DFT results

1. Ag2AsCuS4 (space group I-4): r2SCAN with independent particles and HSE06's gap spread of the onset of absorption between polarisations 0.03 eV, electronic permittivity by independent particles 7.74
2. Ga2SiTe (space group Pna2_1), gap: HSE06, wavelength: 2000, thickness: 500: r2SCAN with independent particles and HSE06's gap spread of the onset of absorption between polarisations 0.22 eV, absorption coefficient at 2000 nm 0.00 per μm, limiting solar efficiency of a film 500 nm thick 17.7 %, electronic permittivity by independent particles 11.20
3. wolframite-type manganese tungsten oxide, gap: HSE06, wavelength: 193, thickness: 500: r2SCAN with independent particles and HSE06's gap spread of the onset of absorption between polarisations 0.09 eV, absorption coefficient at 193 nm 56.76 per μm, limiting solar efficiency of a film 500 nm thick 0.7 %, electronic permittivity by independent particles 5.06, Abbe number 16.3 [measured: electronic permittivity = 5.48 (monoclinic wolframite-type, single crystal, along b, 10 K, polarized infrared reflectivity)]